Calculated properties

crystal & space group & case & functional & remark & result & experiment \\
\hline
Ga1 N3 Sr3 & Pnma & - & r²SCAN shifted to the HSE06 gap & - & refractive index at long wavelengths 2.44; electronic permittivity 5.97; refractive index at 589 nm 2.75; birefringence at long wavelengths 0.058; birefringence at 589 nm 0.289; onset of direct absorption at 1 per μm 2.12 eV & - \\
amorphous InGaZnO$_4$ & - & $\mathrm{Cl_{i}}$, site-averaged & DFT-HSE06 & this method failed its lab check; a learned potential made the glass & transition level above valence band (+1/0) 1.95 eV; transition level below conduction band (+1/0) 0.74 eV; transition level above valence band (0/-1) 1.17 eV; transition level below conduction band (0/-1) 1.52 eV; transition level above valence band (+1/-1) 1.56 eV; transition level below conduction band (+1/-1) 1.13 eV & - \\
Cd3 Mn1 Se4 & P-43m & - & r²SCAN+rVV10 & - & mean electron mass 0.16 m_e & - \\
Pm-3m HoTl(110) on Fm-3m CaF2(111), fit 4 & - & - & r²SCAN+rVV10 & - & shortest distance across 2.16 Å; interface dipole 1.35 eV & - \\
Cs2PbCrCl6 & I4/m & - & r²SCAN+U+rVV10 shifted to the HSE06 gap & - & computed onset above band gap 0.13 eV; onset of direct absorption at 10 per μm 4.57 eV; direct absorption at 589 nm 0.00 per μm; efficiency of an ideal solar cell 0.5 μm thick by direct absorption 3.4 % & - \\
Mg1 Mo1 N2 & P6_3/mmc & p-type transport & r²SCAN + spin-orbit coupling & The undoped crystal's own electrons and holes change the coefficient by 10 μV/K or more up to 10¹⁸ per cm³ at 900 K, and the second set's often at heavier doping and lower temperature too. Those values hang on the gap, and on giving electrons and holes the same relaxation time. r2SCAN usually makes a gap too narrow. HSE06 gives these bands a gap of 1.24 eV & Seebeck coefficient at 300 K (doping 1e+18 per cm³) 401 μV/K; Seebeck coefficient at 300 K (doping 1e+19 per cm³) 211 μV/K; Seebeck coefficient at 300 K (doping 1e+20 per cm³) 72 μV/K & - \\
(0001) B31 C4 Tm2 surface & P-3m1 & - & DFT-r2SCAN & - & surface energy 2.32 J/m2 & - \\
ordered In3.5Ga0.5Bi & C2/c & - & r²SCAN+rVV10 & - & volume 27.2 Å³/atom & - \\
CsPbI3 (cesium lead triiodide) & Cmcm & - & DFT-HSE06 & - & volume 47.7 Å³/atom & CsPbI3 (Pnma): volume 44.39 Å³/atom (293 K, diffraction) \\
Ce1 La3 O4 Se3 & Amm2 & - & DFT-HSE06 & - & computed band gap 1.90 eV & - \\
Ga3 O7 Sr1 Y1 & Cmm2 & p-type transport & HSE06 + spin-orbit coupling & - & highest power factor over relaxation time (300 K) 12 ×10¹⁰ W/(m K² s); highest power factor over relaxation time (600 K) 14 ×10¹⁰ W/(m K² s); highest power factor over relaxation time (900 K) 15 ×10¹⁰ W/(m K² s) & - \\
RuIr3O8 & Immm & - & DFT-r2SCAN & - & states at the Fermi level 0.42 per eV per atom & - \\
Hf2 Ni1 Ti1 & P4mm & - & MACE-MPA-0 (machine-learned potential) & - & lowest optical phonon at the zone centre (negative if imaginary) 87.45 cm⁻¹ & - \\
Cu10 Sr1 Y1 & Pmmm & - & DFT-r2SCAN & - & ratio of the second-greatest to the greatest of the three principal plasma energies 0.62; share of sunlight that a flat surface absorbs 28 %; transmittance of daylight through a film 200 nm thick 0.00 %; plasmonic quality −ε1/ε2 at 555 nm 0.69; reflectance at 555 nm 60 %; contrast of the reflectance between polarisations at 555 nm 20 points & - \\
Fe1 O8 Sn1 Sr4 & P4/mmm & - & r²SCAN+U & - & energy of formation -2.60 eV/atom & - \\
As1 La1 Sr1 Te1 & R3m & - & r²SCAN+rVV10 & without LO-TO splitting & top optical phonon 162 cm-1 & - \\
LaYO3 (lanthanum yttrium oxide) & P3m1 & -2.25% biaxial strain in the (0001) plane & DFT-PBEsol & - & lowest optical phonon at the zone centre (negative if imaginary) 119.1 cm⁻¹; mean lattice thermal conductivity at 300 K 5.396 W/(m K); lattice thermal conductivity across the c axis at 300 K 5.398 W/(m K); lattice thermal conductivity along the c axis at 300 K 5.391 W/(m K); mean lattice thermal conductivity at 300 K with a single isotope of each element 5.397 W/(m K) & - \\
Ag1 Ba1 Br6 & R-3m & - & DFT-PBEsol & - & computed band gap 0.00 eV & - \\
Ce1 Co15 Cu1 S32 Zn7 & R3m & - & DFT-r2SCAN & - & volume 16.1 Å³/atom & - \\
Al1 Co2 Nb2 Sb1 & I-42d & - & DFT-r2SCAN & - & rms displacement along one axis at 298 K (Nb) 0.058 Å; rms displacement along one axis at 298 K (Co) 0.059 Å; rms displacement along one axis at 298 K (Al) 0.068 Å; rms displacement along one axis at 298 K (Sb) 0.059 Å & - \\
Ga4 Si2 Y3 & C2/m & - & DFT-r2SCAN & - & electrons per atom (filled shells, Y 4d) 2.2; band centre from the Fermi level (filled shells, Y 4d) -2.37 eV; electrons per atom (filled shells, Ga 4s) 0.9; band centre from the Fermi level (filled shells, Ga 4s) -7.99 eV; electrons per atom (filled shells, Ga 4p) 2.4; band centre from the Fermi level (filled shells, Ga 4p) -3.57 eV & - \\
ordered Hf0.5Zr1.5Zn & P4mm & - & PET-OMat-S (machine-learned potential) & without LO-TO splitting & top optical phonon 187 cm-1 & - \\
C26H12Br4FeO2S12 & C2/c & -2% biaxial strain in the (001) plane & DFT (LDA) & - & density of states within about 0.4 eV of the Fermi level 0.110 states/eV per atom; spin polarisation near the Fermi level -37.24 %; largest spin moment on one atom 3.567 μB & - \\
Ge4 Ir3 & C2/m & - & DFT-r2SCAN & metallic, and in good metals electrons carry most of the heat & bulk over shear modulus 2.80; longitudinal sound speed 4.29 km/s; transverse sound speed 2.11 km/s; mean sound speed 2.37 km/s; Debye temperature 272 K; minimum lattice thermal conductivity 0.70 W/(m K) & - \\
Co3 Ga1 Mo2 & P6_3/mmc & - & r²SCAN + spin-orbit coupling & - & orbital moments (spins along c, Co) 0.080 μB; orbital moments (spins along a, Co) 0.087 μB & - \\
Fe1 Ir1 Rh6 & P4/mmm & - & DFT-r2SCAN & - & mean Bader basin volume (Fe) 10.0 Å³; mean Bader basin volume (Rh) 14.0 Å³; mean Bader basin volume (Ir) 15.1 Å³ & - \\
In0.75Ga0.25P/InP, coherently strained to (110)-oriented InP & - & - & HSE06 + spin-orbit coupling & - & electron barrier from the first layer into the second 0.046 eV; hole barrier from the first layer into the second 0.076 eV; computed first layer's gap 1.262 eV; computed second layer's gap 1.384 eV & - \\
Al5 In1 P2 Sb4 & Cm & - & DFT-PBEsol & - & hole mass (harmonic mean over directions) 0.173 m_e & - \\
Cu2 P1 & Fm-3m & - & DFT-r2SCAN & - & reflectance (450 nm) 18 %; reflectance (550 nm) 20 %; reflectance (633 nm) 87 %; reflectance (650 nm) 88 % & - \\
Co1 La8 Pd1 Pt2 & P2/m & - & DFT-r2SCAN & - & sizes of spin moments (with spin-orbit coupling, Co) 0.21 μB; net spin moment (with spin-orbit coupling) 0.64 μB per formula unit & - \\
F6 Hg1 Mn1 & R-3 & neutral V_Mn, 32-atom cell, from the pure elements & DFT-r2SCAN & doubtful & defect formation energy 15.19 eV & - \\
Co1 Dy2 Ge2 & C2/m & - & DFT-r2SCAN & metallic, and in good metals electrons carry most of the heat & bulk over shear modulus 1.59; longitudinal sound speed 4.45 km/s; transverse sound speed 2.60 km/s; mean sound speed 2.89 km/s; Debye temperature 319 K; minimum lattice thermal conductivity 0.74 W/(m K) & - \\